| formula | unit cell volume [Å³], measured |
|---|---|
| YFe2Ge2 (ThCr2Si2-type tetragonal, I4/mmm, 10 atoms per cell, X-ray powder diffraction refinement) | 164.7 |
| CuS (covellite, P63/mmc, Z = 6) | 205.7 |
| KB3H8 (Cmcm, 48 atoms per cell, 298 K, diffraction) | 491.8 |
| NiCr2O4 (spinel, Fd-3m, 56 atoms per cell, polycrystal, 298 K, x-ray diffraction) | 575.1 |
| Co2P (P-62m, 9 atoms per cell, X-ray powder diffraction) | 98.56 |
| GdMnO3 (orthorhombic distorted perovskite (Pbnm), Pnma, Z = 4, single crystal, Pbnm setting) | 231.8 |
| NdIn4Au2 (Pnma, 28 atoms per cell, 293 K, diffraction) | 628.7 |
| Ni2TiAl (L2_1, Fm-3m, Z = 4) | 201.2 |
| KAlSi2O6 (leucite, tetragonal, I41/a, Z = 16) | 2305 |
| Mg2SiB2Ir5 (P4/mbm, Z = 2, diffraction) | 251.2 |
| CdHg2 (MoSi2 type, I4/mmm, 6 atoms per cell) | 135.4 |
| Hg2Ni2F6O (Fd-3m, 88 atoms per cell, diffraction) | 1101 |
| BaMo2P4O14 (C2/c, 84 atoms per cell, diffraction) | 1098 |
| La3S4 (I-43d, Z = 4) | 665.3 |
| Mo4ReSi3 (alloy, tetragonal D8m (W5Si3 type), I4/mcm, 32 atoms per cell, 300 K, powder XRD refinement) | 451.7 |
| Nd3Ga5O12 (garnet, Ia-3d, Z = 8, single crystal, 298 K) | 1957 |
| CuCoO2 (R-3m, hexagonal axes, Z = 3, powder) | 118.9 |
| K3P (P63/mmc, 8 atoms per cell, powder, X-ray diffraction) | 281.9 |
| Mn7Pb3O15 (Cmcm, Z = 8, diffraction) | 2337 |
| YOs4P12 (Im-3, 34 atoms per cell, powder XRD) | 523.9 |
| C9H7F2INS (P-1, 42 atoms per cell, 180 K, diffraction) | 547.8 |
| NaNb3O8 (Pmmn, Z = 2, diffraction) | 337.2 |
| Ba2YInSe5 (Cmc21, Z = 4, 153 K, diffraction) | 1057 |
| Hg3Zr (ordered Cu3Au type, Pm-3m, Z = 1) | 83.17 |